Calculated properties

* MoOs6 (P6_3/m, hexagonal): r2SCAN shear modulus 249 GPa, Young's modulus E 618 GPa
* MgNb2Ni9 (P4/mmm, tetragonal): r2SCAN shear modulus 97.0 GPa, Young's modulus E 250 GPa, Poisson's ratio 0.29, density 8.57 g/cc, bulk modulus 197 GPa, elastic anisotropy (universal index) 0.42
* Sr3W2O9 (C2/c, monoclinic): r2SCAN shear modulus 63 GPa, Young's modulus E 158 GPa
* Ni6Sn2B (Fm-3m, cubic): r2SCAN shear modulus 52.6 GPa, Young's modulus E 144 GPa, Poisson's ratio 0.37, density 9.27 g/cc, bulk modulus 184 GPa, elastic anisotropy (universal index) 0.00
* Li4Ga3Si3O12Cl sodalite: r2SCAN shear modulus 31.5 GPa, Young's modulus E 80.2 GPa, Poisson's ratio 0.27, density 2.97 g/cc, bulk modulus 58.6 GPa, elastic anisotropy (universal index) 0.47
* Ag5ScSe4 (C2/m, monoclinic): r2SCAN shear modulus 13.9 GPa, Young's modulus E 38.8 GPa, Poisson's ratio 0.40, density 7.04 g/cc, bulk modulus 61.8 GPa, elastic anisotropy (universal index) 1.9
* BaZrO3 (I4/mcm, tetragonal): r2SCAN shear modulus 97 GPa, Young's modulus E 243 GPa [experimental value: BaZrO3 (Pm-3m): shear modulus = 103 GPa, Young's modulus = 240.5 GPa (polycrystal, 96% dense, 298 K)]
* MgMnSn (P4/nmm, tetragonal): r2SCAN shear modulus 29.8 GPa, Young's modulus E 75.6 GPa, Poisson's ratio 0.27, density 5.23 g/cc, bulk modulus 54.4 GPa, elastic anisotropy (universal index) 0.33
* LuBiO3 (Pnma, orthorhombic): r2SCAN shear modulus 65.7 GPa, Young's modulus E 170 GPa, Poisson's ratio 0.29, density 9.96 g/cc, bulk modulus 136 GPa, elastic anisotropy (universal index) 0.06
* MnSnF6 (R-3, rhombohedral): r2SCAN shear modulus 20 GPa, Young's modulus E 43 GPa
* Sc3HfIr2 (Pmc2_1, orthorhombic): r2SCAN shear modulus 25.0 GPa, Young's modulus E 69.6 GPa, Poisson's ratio 0.39, density 9.75 g/cc, bulk modulus 105 GPa, elastic anisotropy (universal index) 1.4
* Sc3PdGa2AlGe2 (Amm2, orthorhombic): r2SCAN shear modulus 58.9 GPa, Young's modulus E 149 GPa, Poisson's ratio 0.26, density 5.86 g/cc, bulk modulus 105 GPa, elastic anisotropy (universal index) 0.40
* CsGdBeTe3 (Cmcm, orthorhombic): r2SCAN shear modulus 10 GPa, Young's modulus E 25 GPa
* EuCu2Si2 (I4/mmm): r2SCAN shear modulus 68.3 GPa, Young's modulus E 167 GPa, Poisson's ratio 0.22, density 6.78 g/cc, bulk modulus 101 GPa, elastic anisotropy (universal index) 0.23 [experimental value: bulk modulus = 108 GPa (polycrystal, 298 K, derived from Rayleigh wave modulus as 2 c_R, relation checked by LA phonon velocity, Brillouin scattering)]
* MgZnGaSbN4 (Pc): r²SCAN+rVV10 shear modulus 77 GPa, Young's modulus E 199 GPa
* Na2Mn3SiO6 (P-31m, trigonal): r²SCAN+U shear modulus 59 GPa, Young's modulus E 152 GPa
* LiZn(CO3)(OH) (Pmn21): r2SCAN shear modulus 16.8 GPa, Young's modulus E 46.2 GPa, Poisson's ratio 0.37, density 2.98 g/cc, bulk modulus 58.5 GPa, elastic anisotropy (universal index) 4.0
* BaSrCuS3 (Cmcm, orthorhombic): r²SCAN+rVV10 shear modulus 14.9 GPa, Young's modulus E 39.2 GPa, Poisson's ratio 0.32, density 4.24 g/cc, bulk modulus 34.5 GPa, elastic anisotropy (universal index) 6.3
* Zr2TiAuC (P4/mmm, tetragonal): r2SCAN shear modulus 104 GPa, Young's modulus E 257 GPa, Poisson's ratio 0.24, density 8.57 g/cc, bulk modulus 165 GPa, elastic anisotropy (universal index) 0.25
* RuB4 (Pnnm, orthorhombic): r²SCAN+rVV10 shear modulus 160 GPa, Young's modulus E 402 GPa
* SrSc4Pt5 (P4/mmm, tetragonal): r2SCAN shear modulus 44.4 GPa, Young's modulus E 119 GPa, Poisson's ratio 0.34, density 10.9 g/cc, bulk modulus 120 GPa, elastic anisotropy (universal index) 0.16
* Sr2PO3N (Pnma, orthorhombic): r2SCAN shear modulus 41.7 GPa, Young's modulus E 108 GPa, Poisson's ratio 0.30, density 4.56 g/cc, bulk modulus 88.1 GPa, elastic anisotropy (universal index) 1.4
* HfZnGe2 (P4/nmm, tetragonal): r2SCAN shear modulus 72 GPa, Young's modulus E 178 GPa
* thortveitite-type Sc2Ge2O7 (C2/m, monoclinic): r²SCAN+rVV10 shear modulus 60 GPa, Young's modulus E 160 GPa